Calculated properties

| formula | space group | case | theory | remark | result | experimental value |
|---|---|---|---|---|---|---|
| tetragonal SrC2 | I4/mmm | - | PBE0@PBE | - | calculated E_gap 3.66 eV | - |
| rhombohedral GaScN2 | R-3m | - | GGA-PBEsol | - | calculated density 5.749 g cm⁻³; ⟨dNN⟩ 2.164 angstrom | - |
| tetragonal AlLuCaO4 | I4mm | - | r²SCAN | - | calculated density 6.65 g cm⁻³; energy above the convex hull of competing phases 48 meV per atom; atomization energy per atom 6.51 eV/atom | - |
| Rb2WCl6 | I4/mmm | - | r2SCAN+rVV10 | - | cell volume per atom 27.0 Å³ per atom | Rb2WCl6 (Fm-3m): volume 27.42 Å³/atom (293 K, diffraction) |
| monoclinic GeB4O8 | C2/c | compare: mixture | LDA | - | volume in the local-density approximation 10.20 Å³ per atom; E_f (LDA) -2.456 eV/atom | - |
| monoclinic TiNpUO6 | Pc | - | r²SCAN | - | calculated E_gap 0.33 eV | - |
| rhombohedral BiLi3 | R3m | - | r²SCAN | - | calculated density 4.59 g cm⁻³; atomization energy per atom 2.37 eV/atom | BiLi3 (Fm-3m): density 5.03 g/cm³ (X-ray density) |
| trigonal OsRe5C2 | P-3m1 | - | r²SCAN | - | shear modulus 248 GPa; elastic modulus 621 GPa | - |
| monoclinic Ga3SeS2 | C2/m | two-dimensional crystal, 2L | LDA | - | surface ionization energy 5.79 eV | - |
| Os2BeSi | Fm-3m | wavelength: 400, thickness: 10 | r2SCAN, for the best-conducting or the mean polarisation | - | lowest plasmon resonance energy (max-conductivity or avg. polarization) 2.67 eV | - |
| orthorhombic FeLiS2 | Pna21 | - | r²SCAN | - | calculated density 2.65 g cm⁻³; atomization energy per atom 3.99 eV/atom | - |
| tetragonal CrVH | P4/nmm | - | GGA-PBE | - | shear modulus 75 GPa; elastic modulus 201 GPa | - |
| tetragonal NiLiO2 | I41/amd | - | r2SCAN+U | - | largest altermagnetic splitting between spin-up and spin-down bands 0.20 eV; avg. altermagnetic splitting ΔE_avg 0.039 eV; E(lowest non-altermagnetic order) − E(lowest altermagnetic order) 5.1 meV per magnetic atom | - |
| orthorhombic Ac2CaS4 | Pbam | - | r²SCAN | - | calculated density 5.30 g cm⁻³; energy above the convex hull of competing phases 67 meV per atom; atomization energy per atom 5.44 eV/atom | - |
| cubic PdBa2 | Pa-3 | - | r²SCAN | - | calculated density 5.11 g cm⁻³; energy above the convex hull of competing phases 38 meV per atom; atomization energy per atom 3.14 eV/atom; DOS at the Fermi level 0.33 per eV per atom | - |
| rhombohedral GaGeSe | R-3m | - | optB86b-vdW | - | cell volume per atom 24.6 Å³ per atom | - |
| fluorite-type CoSi2 | - | - | GGA-PBEsol | - | density of states within about 0.2 eV of the Fermi energy 0.339 states/eV per atom; average band velocity magnitude at EF 7.552 10⁵ m/s; polarization-averaged intraband plasma energy 6.479 eV; product of resistivity and electron mean free path, averaged over directions 9.187 10⁻¹⁶ Ω m² | plasma energy 5.8 eV (optical) |
| trigonal AlBaGeH | P3m1 | at a pressure of 4 GPa | GGA-PBE | - | calculated E_gap 0.71 eV | - |
| orthorhombic Sn2PO4I | Ama2 | - | r2SCAN+rVV10 | - | E_form -1.74 eV/atom | - |
| hexagonal MoWO4 | P-6m2 | - | rev-vdW-DF2 | - | mh* (harmonic average over directions) 0.485 mₑ; isotropic shear modulus μ (Hill approximation) 58.01 GPa; E_Hill 147.0 GPa; elastic stiffness c11 500.7 GPa; elastic stiffness c12 173.1 GPa | - |
| alpha-GeTe | R3m | - | GGA-PBEsol | - | calculated direct band gap 0.458 eV | - |
| orthorhombic SnSi3O8 | Immm | - | PET-OMAD-S (machine-learned potential) | doubtful: the cell and its end members may not have kept one structure | energy relative to the composition-weighted average of SnO2 and SiO2 in their P42/mnm forms 115.7 meV per atom | - |
| B3 AlP | - | ε_biax = -1.5% in the (001) plane | GGA-PBEsol | - | lowest optical-branch frequency at the BZ center (negative for an imaginary mode) 441.9 cm⁻¹; average κL at room temperature 88.53 W/(m K); lattice thermal conductivity perpendicular to the c axis at room temperature 87.78 W/(m K); c-axis lattice thermal conductivity at room temperature 90.05 W/(m K); orientation-averaged phonon thermal conductivity at room temperature for isotopically pure material 88.53 W/(m K) | unstrained AlP (cubic, F-43m): thermal conductivity 92 W/(m K); unstrained AlP (zincblende, F-43m): thermal conductivity 90 W/(m K) (298 K) |
| hexagonal ReB4 | P63/mmc | - | r²SCAN | - | net magnetization 0.00 μB per atom | - |
| trigonal Mo3SiO8 | P3m1 | - | r²SCAN | - | calculated density 6.25 g cm⁻³; energy above the convex hull of competing phases 130 meV per atom; atomization energy per atom 5.90 eV/atom | - |
| tetragonal FeCaO4 | I41/amd | - | r2SCAN+U | - | largest atomic magnetic moment 1.38 Bohr magnetons; spontaneous magnetization 0.00 T; E(lowest non-FM order) − E(FM) -17 meV per magnetic atom | - |
| Heusler AlCu2Sc | - | - | r²SCAN | - | bulk resistivity at room temperature 13.6 μΩ cm | - |
| tetragonal B2AsN | P-4m2 | - | LDA | - | incompressibility 217 GPa | - |
| cubic AlCuAg | F-43m | - | SCAN | - | calculated E_gap 0.00 eV | - |
| cubic Ba4SO3 | Pm-3m | - | LDA | - | cell volume per atom 23.5 Å³ per atom | - |
| orthorhombic PtGeSe | Pca21 | temperature: 300 | Boltzmann equation in PET-MAD (on a structure that the potential relaxed and DFT didn't) | - | thermal-conductivity-weighted median phonon mean free path at room temperature from the BTE with a machine-learning interatomic potential 110.8 nm | - |
| MoSSe | Cm | sheet, 1 layer | r2SCAN+D3(BJ) | - | cleavage energy Ecl 0.43 J m⁻² | - |